Simulation summary

crystal	space group	method	result	experiment
rock-salt LuN	-	r2SCAN meta-GGA	high-frequency dielectric constant ε∞ 10.8; lattice contribution to the permittivity ε_latt 59.4; optical index n 3.29; linear birefringence 0.000; electronic zero-frequency reflectivity R(0) 0.284; optical polarizability 4.86 Å³ per formula unit	-
Ag3GeF7	Cm	HSE06 hybrid DFT	high-frequency dielectric constant ε∞ 2.64; optical index n 1.62; linear birefringence 0.095; electronic zero-frequency reflectivity R(0) 0.057; optical polarizability 12.9 Å³ per formula unit	-
KBe₂(BO₃)F₂	R32	HSE06 hybrid DFT	high-frequency dielectric constant ε∞ 2.11; optical index n 1.45; linear birefringence 0.082; electronic zero-frequency reflectivity R(0) 0.034; optical polarizability 6.77 Å³ per formula unit	refractive index = 1.41 (at 400 nm, along c), size of the birefringence = 0.088 (at 400 nm, optically negative)
YCu₂InO₄	P3̄m1	r2SCAN meta-GGA	high-frequency dielectric constant ε∞ 4.88; lattice contribution to the permittivity ε_latt 4.40; optical index n 2.21; linear birefringence 0.179; electronic zero-frequency reflectivity R(0) 0.142; optical polarizability 15.6 Å³ per formula unit	-